Simulation summary

Formula & Symmetry & Functional & V/N [A^3/atom] & measured \\
\hline
ScIr₂Al & P4/mmm & r²SCAN & 14.9 & - \\
GdBi₂O₄Br & P4/mmm & r²SCAN & 17.7 & volume 17.40 Å³/atom (diffraction) \\